Calculations on C4H5LiO2 [C2/c] with HSE06 yield a computed band gap of 5.0 eV. With HSE06, we obtain for BaSrGa2H10 [Imm2, #44] a computed band gap of 4.0 eV. With HSE06, we obtain for SrTe [P63/mmc] (at 6 GPa) a computed band gap of 2.3 eV. In experiments on SrTe (Fm-3m) at ambient pressure, the smallest direct gap is 3.6 eV (optical spectroscopy). Calculations on CsRbHfF4Br2 [Cm, #8] (1 + 1 superlattice) with PBEsol yield a computed band gap of 4.9 eV. Calculations on CsRbOsO4 [I-4, #82] with HSE06 yield a computed band gap of 2.9 eV. With HSE06, we obtain for Al4N3P [Cm, #8] a computed band gap of 1.2 eV. With HSE06, we obtain for FeNi2Zn [Cmmm] a computed band gap of 0.0 eV. Calculations on Li4P2S6 [P-3m1, #164] with r2SCAN yield a computed band gap of 3.1 eV. When Li4P2S6 (trigonal P321) is measured, the band gap is 3.74 eV (powder, diffuse reflectance spectroscopy). Calculations on K2PuF7 [C2/c, #15] with r²SCAN+U yield a computed band gap of 1.7 eV. Calculations on HgIn2Se4 [I-4] with r²SCANh yield a computed band gap of 1.6 eV. Measurements on HgIn2Se4 (I-4) find a band gap of 1.58 eV (experimental column of Table 2). With HSE06, we obtain for MnMo2S4 [C2/m] a computed band gap of 1.1 eV. Calculations on CuFeS2 [I-42d, #122] with HSE06 yield a computed band gap of 1.6 eV. When it is measured, the band gap is 0.53 eV (chalcopyrite). With HSE06+D3(BJ), we obtain for ordered Mo0.5W0.5S2 [P-6m2, #187] a computed band gap of 1.2 eV. Experimentally, Mo0.5W0.5S2 (alloy, P63/mmc) has a band gap of 1.4 eV (photoluminescence at ambient conditions). With HSEsol, we obtain for Sn4HgSeTe4 [I4mm] a computed band gap of 0.0 eV. Calculations on Cu3Te2 [P21/m] with HSE06 yield a computed band gap of 0.0 eV. With revPBE0, we obtain for Ga2AlPAs2 [P3m1, #156] (at 3 GPa) a computed band gap of 2.6 eV. With LDA, we obtain for AgRhS2 [R-3m] a computed band gap of 0.5 eV. With HSE06, we obtain for LiScPuCl6 [P-31c, #163] a computed band gap of 0.8 eV. Calculations on Rb4Mg2SnSi [Amm2, #38] with mBEEF yield a computed band gap of 0.5 eV. Calculations on BaPd3F9 [C2221] with HSE06 yield a computed band gap of 1.1 eV. Calculations on TiNbO4 [I-4m2] (+2.25% shear strain between [100] and [001]) with LDA yield a computed band gap of 0.0 eV. Calculations on the UAs(110) surface [Pm-3m, #221] (14.6 Å film) with LDA yield a computed band gap of 0.0 eV. When bulk UAs (Fm-3m) is measured, the band gap is 0 eV (a metal, no gap). With HSE06, we obtain for CsEuZnS3 [Cmcm, #63] a computed band gap of 1.1 eV. With HSE06, we obtain for hexagonal Ge2Sb2Te5 a computed band gap of 0.5 eV. In the lab, Ge2Sb2Te5 (P-3m1) shows an optical gap of 0.5 eV (hexagonal). With HSE06, we obtain for Cs3As2F9 [P-3m1, #164] a computed band gap of 4.8 eV. With LDA, we obtain for Cs4Sr4P2BiAs [I4mm, #107] a computed band gap of 1.1 eV. Calculations on As2Te2Se [R-3m, #166] with r2SCAN yield a computed band gap of 0.7 eV. As measured, As2Te2Se (amorphous) has an optical gap of 1.2 eV (absorption gap extrapolated to 0 K). Calculations on PbCr2O5 [P21/m, #11] with PBEsol+DMFT (remark: not the ground state) yield a computed band gap of 0.0 eV. With r2SCAN, we obtain for Zn2Au2O3 [P21/c, #14] a computed band gap of 0.0 eV. Calculations on LiMn(PO4)F [P-1] with HSE06 yield a computed band gap of 3.1 eV. With r²SCAN+D3(BJ), we obtain for Y2Pd3ZnSi4 [P-4m2, #115] a computed band gap of 0.0 eV. Calculations on KLaTi2O6 [Amm2, #38] with r²SCANh yield a computed band gap of 3.1 eV.